Compound & Symmetry & Functional & Remark & Net magnetic moment [μB per atom] & lab value \\
\hline
FeZr6N4 & Cmcm, no. 63 & DFT (r2SCAN) & - & 0.00 & - \\
Mn2CoSn3 & Cmmm, no. 65 & DFT (r2SCAN) & - & 1.36 & - \\
Li6CoOF6 & C2/m & r²SCAN+U & - & 0.00 & - \\
RbTaCO & P4/nmm & DFT (r2SCAN) & - & 0.00 & - \\
Sc4Ni2RuGa & R-3m, no. 166 & DFT (r2SCAN) & - & 0.09 & - \\
NiTh2SnF4 & R3m & hybrid DFT (HSE06) & - & 0.00 & - \\
Zn2AlO2N & Cmc2_1, no. 36 & DFT (r2SCAN) & - & 0.00 & - \\
Sc6Ir2B & P4/mmm & DFT (r2SCAN) & - & 0.00 & - \\
Bi2GeTeO8 & P2/c, no. 13 & DFT (r2SCAN) & - & 0.00 & - \\
Be2Si9S20 & I-42m & hybrid DFT (HSE06) & - & 0.00 & - \\
MgNi3O7 & R-3 & r²SCAN+U & - & 0.00 & - \\
HoIr & Pm-3m & revPBE & 4f moments left out & 0.00 & - \\
Li4FeSbTe2O12 & P1, no. 1 & DFT (r2SCAN) & - & 0.00 & - \\
L12 Fe3Pt & Pm-3m & vdW-DF3-opt2 & - & 2.08 & saturation moment per atom 2.15 μB \\
GaCrTe3 & Pnma & r²SCAN+rVV10 & - & 0.60 & - \\
Y2Br5 & P2_1/m, no. 11 & r²SCAN+rVV10 & - & 0.00 & - \\